Computed values

| Compound | Space group | System | Theory | Remark | Result |
|---|---|---|---|---|---|
| SrScP | #129 | - | r2SCAN+rVV10 | - | energy of exfoliation 49.0 meV/Å²; E_exfoliation 144 meV/atom; monolayer density of states at the Fermi level 0.66 per eV per atom; monolayer WF 2.81 eV; net moment μ_net of the free-standing layer 0.13 μB per formula unit |
| VPd5Si | #123 | - | PET-OMat-S (machine-learned potential) | - | atomic volume 15.1 Å^3/atom |
| Sr2Pd4CuSn3 | P-4m2 | - | r²SCAN | - | bulk resistivity times mean free path along the axis where the product is largest 27.1 ×10⁻¹⁶ Ω m² |
| FrCsAt2 | P4/mmm | -0.8% biaxial strain in the (001) plane | r²SCAN | - | out-of-plane strain normal to (001) 0.457 % |
| ZnPt3O6 | #65 | calculated at 300 K | r²SCAN | - | percentage ratio of third-order to harmonic forces under classical thermal sampling 12; percent 4-phonon contribution to τ⁻¹ of heat-carrying phonons 11; Wigner coherence term as a percentage of total κL 1 |
| CuC3N3H4Cl | P-1 | - | r2SCAN+rVV10 | - | elastic stiffness C24 -2.1 GPa; elastic stiffness C25 1.2 GPa; elastic stiffness C26 6.0 GPa; elastic stiffness C34 3.0 GPa; elastic stiffness C35 14.9 GPa; elastic stiffness C36 0.0 GPa |
| La2RhPd3Sb4 | P-4m2 | - | r²SCAN | - | absorption cross section per particle volume (C_abs/V) for a small sphere immersed in water, 400 to 700 nm 19 μm²/μm³; absorption cross section per particle volume (C_abs/V) for a small sphere immersed in water, 700 to 1350 nm 7.6 μm²/μm³ |
| Ba3Ca2Bi2O2 | #115 | - | HSE06 | - | calculated lowest direct band-gap energy E_dir 0.899 eV; hole effective mass mh* harmonically averaged over directions 0.202 m₀ |
| LuSi2TaO8 | #82 | - | r²SCAN | - | hole effective mass mh* harmonically averaged over directions 1.617 m₀ |
| MnAg3 | #221 | fixed MnPt3 cell | SevenNet-l3i5 (machine-learned potential) | - | bulk modulus K 170 GPa |
| Ca7Ge2NbN9 | #11 | neutral Ca vacancy, Wyckoff position 2e at (0.09, 0.25, 0.2), Ca-rich limit | r²SCAN | - | defect formation energy (no ionic relaxation) 6.72 eV; net moment change 1.9 μ_B |
| La0.45Si0.39Al0.16Ox glass | - | - | HSE06 | a learned potential made the glass | calculated electronic gap counting tail states 5.660 eV |
| Sr3YFe2O9 | #164 | - | r2SCAN+U | - | unscreened Drude plasma frequency ħω_p 2.23 eV; solar absorptance at zero transmittance 74 %; fraction of daylight transmitted by a 10-nm-thick film 75 %; energy width ΔE of the hyperbolic window 0.00 eV; average interband dielectric loss factor ε″ over the 800–2500 nm band 5.0 |
| Hf2AlGe3 | #38 | - | r²SCAN | - | mean Bader charge on hafnium atoms 1.37 e; mean Bader charge on aluminum atoms 0.75 e; mean Bader charge on germanium atoms -1.16 e |
| HfMnGe | I4/mmm | - | r2SCAN+SOC | - | orbital contribution to the Mn magnetic moment with spins oriented along the a axis 0.005 μ_B |
| LaBN2 | R-3c | - | r2SCAN+rVV10 | - | net magnetic moment μ 0.00 Bohr magnetons per atom |
| InAl2P3 | #9 | - | r²SCAN | - | atomic volume 22.0 Å^3/atom |
| LaN | #216 | - | HSE06 | - | calculated minimum vertical gap between the valence and conduction bands 3.20 eV; bandgap calculated with spin–orbit coupling (SOC) 2.09 eV |
| PtCoO2(01-12) (R-3m)/ZnGa2O4(100) (Fd-3m) interface, lattice match 2 | - | - | r2SCAN+rVV10 | - | minimum distance across the interface d_min 1.89 Å; interface dipole (ID) 0.251 eV |
| Li5SrMgBi2Sb | R3m | - | derived from AMSET without the carriers' screening of phonons (r2SCAN's bands fitted to HSE06's, with spin-orbit coupling), and from the phonons' Boltzmann equation (r2SCAN+rVV10) | - | maximum n-type thermoelectric figure of merit at 600 K (κL scaled from 300 K) 0.99 |
| CaO2(001) (I4/mmm) on CaSe(100) (Fm-3m) | - | - | r2SCAN+rVV10 with HSE06 band edges | - | valence-band offset (CaO2 minus CaSe) -2.09 eV; conduction-band offset (CaO2 minus CaSe) 0.170 eV |
| Pt2Sn2SeS | #4 | - | r²SCAN | - | mass density 10.09 g/cc; energy relative to competing phases 9 meV/atom; cohesive energy Ec 4.54 eV/atom |
| Si | - | Au–C defect pair (Au(Si)–C(Si)) | HSE06 | - | total magnetic moment in charge state +1 0 μ_B; total magnetic moment in charge state 0 1 μ_B; total magnetic moment in charge state -1 2 μ_B |
| CaHgO2 | R-3m | - | r²SCAN | - | atomic volume 17.2 Å^3/atom |
| Sc5Mg4 | #139 | - | r²SCAN | - | plasma frequency ωp 2.22 eV; rms electron group velocity at EF 2.21 ×10⁵ m/s; ρλ 24.6 ×10⁻¹⁶ Ω m²; lowest Drude plasma frequency 2.16 eV; ωp,max 2.33 eV; ρλ product along the best axis 21.0 ×10⁻¹⁶ Ω m² |
| Ca3ZnO | #221 | - | AM05 | - | lowest zone-center optical phonon frequency (negative if imaginary) 103.0 cm^-1 |
| Ca2Ta2O7 | #12 | O vacancy, Wyckoff 4i, x = 0.43, y = 0, z = 0.71, growth conditions giving the defect its lowest formation energy | r2SCAN with HSE06 band edges | - | E_f(q = +2, EF = E_VBM) -4.99 eV; E_f(q = +1, EF = E_VBM) -2.00 eV; E_f(q = 0, EF = E_VBM) 1.78 eV; E_f(q = -1, EF = E_VBM) 7.22 eV; E_f(q = -2, EF = E_VBM) 13.29 eV |
| TlAgS | #62 | CB electrons | HSE06+SOC | - | Seebeck coefficient α for a doping density of 1e+18/cm³ at 900 K -520 uV/K; Seebeck coefficient α for a doping density of 1e+19/cm³ at 900 K -345 uV/K; Seebeck coefficient α for a doping density of 1e+20/cm³ at 900 K -165 uV/K; Seebeck coefficient α for a doping density of 1e+21/cm³ at 900 K -93 uV/K |
| garnet-type Ca3Zn3Te2O12 | - | ion: Mn2+, site: Ca | a hybrid's calculation of manganese's light (HSE06 ΔSCF on r2SCAN+U's structure, scaled to measurement) | - | emission energy Eem of Mn²⁺ 2.4 eV |
| Sc2Te3 | C2/c | - | r2SCAN+rVV10 | - | average volume of scandium atoms by Bader partitioning 11.8 Å^3; average volume of tellurium atoms by Bader partitioning 41.7 Å^3 |
| ZrTaPd14 | #123 | - | r²SCAN | - | Zr 4d orbital occupancy per atom 2.7; centroid of the occupied Zr 4d PDOS (EF = 0) -3.25 eV; Ta 5d orbital occupancy per atom 3.5; centroid of the occupied Ta 5d PDOS (EF = 0) -3.40 eV; Pd 4d orbital occupancy per atom 9.3; centroid of the occupied Pd 4d PDOS (EF = 0) -2.75 eV |
| Mn2FeRh3 | #123 | - | r²SCAN | - | perceptual lightness L* 81; a* value -2; b* value 2; CIELAB chroma C* 3 |